[PET-OMAD-S (machine-learned potential)] rock-salt sodium chloride (Fm-3m): Voigt–Reuss–Hill shear modulus = 15.34 GPa, VRH-averaged elastic modulus E = 38.25 GPa, elastic modulus C11 = 53.77 GPa, elastic modulus C12 = 10.94 GPa, elastic modulus C44 = 12.23 GPa, Poisson's ratio ν_H in the Hill approximation = 0.247 [measured: shear modulus 14.5 GPa (rocksalt), Young's modulus 40.1 GPa, C11 48.7 GPa (single crystal, 298 K, adiabatic), C12 12.3 GPa (rock-salt, single crystal, 293 K), C44 12.6 GPa (rocksalt, single crystal, adiabatic), Poisson's ratio 0.252 (halite)]
[r²SCAN+rVV10] HfBaSe3 (Pnma): shear elastic modulus = 33 GPa, modulus of elasticity in tension = 86 GPa
[HSE06 hybrid DFT] CdLi2GeSe4 (Pmn21): calculated minimum direct band gap = 2.48 eV [measured: CdLi2GeSe4 (Pna21): band gap 2.5 eV (powder, diffuse reflectance)]
[GGA-PBE] Pd2Sc3Gd3Ge (P-62m): magnetic moment = 2.63 μB/atom
[TPSS] copper(I) bromide (CuBr) (P63mc), on the lattice of CuCl: hole conductivity effective mass (directional harmonic mean) = 0.548 m0 [measured: unstrained CuBr (F-43m): hole mass 1.4 m_e (weighted average)]
[PBEsol+DMFT at 600 K, paramagnetic] TcMnO3 (R-3), double counting: following, kelvin: 600: E_g (DMFT, paramagnetic) = 1.6 eV, largest long-lived local moment along one axis in paramagnetic DMFT = 4.8 μ_B, largest instantaneous local magnetic moment along one axis from DMFT = 4.82 μ_B
[DFT-LDA] α′-InAg3: average electron speed at the Fermi level = 12.52 10⁵ m/s
[r2SCAN meta-GGA] CuLa3GeS7 (P63): density = 4.69 g/cm3, formation energy with respect to competing phases = -59 meV atom⁻¹, cohesive energy (E_coh) = 5.16 eV atom⁻¹
[r²SCAN+rVV10] LiAlCl4 (Pmn21): calculated VBM–CBM gap = 6.21 eV
[r2SCAN meta-GGA] PtPdMg (Imm2): density = 11.62 g/cm3, cohesive energy (E_coh) = 4.38 eV atom⁻¹, electronic density of states at the Fermi level N(E_F) = 0.459 per eV per atom
[r2SCAN meta-GGA] IrPS (P21/c): density = 9.32 g/cm3, formation energy with respect to competing phases = 220 meV atom⁻¹, cohesive energy (E_coh) = 5.15 eV atom⁻¹, electronic density of states at the Fermi level N(E_F) = 0.09 per eV per atom [measured: IrPS (pyrite type): density 9.4 g/cm³ (298 K, X-ray density)]
[non-SCC DFTB (tight binding)] β-cristobalite silica (I-42d), -4.5% biaxial strain in the (110) plane: atomic volume = 13.0 A^3/atom [measured: unstrained SiO2 (P3121): volume 12.58 Å³/atom (diffraction)]